DFT results

In experiments on SnO2 (rutile, P42/mnm) at ambient pressure, the band gap is 3.8 eV (powder, UV-vis-NIR diffuse reflectance).
Task: estimate the HSE06@PBE result for rutile tin dioxide (at 5 GPa).
Answer: calculated direct band gap 3.013 eV

Q: What does evGW0@PBEsol give for cubic Cs₂InBiBr₆ (Fm-3m) (-1% biaxial strain in the (001) plane)?
A: The calculated direct band gap is 1.392 eV.

Task: estimate the MS2 result for GeSSe (Pm) (remark: doubtful: the gap is so narrow that the bands may be crossed or inverted).
Answer: calculated direct band gap 0.188 eV

Q: What does DD-RSH-CAM give for monoclinic NaAlS₂ (C2/c)?
A: The calculated direct band gap is 5.585 eV.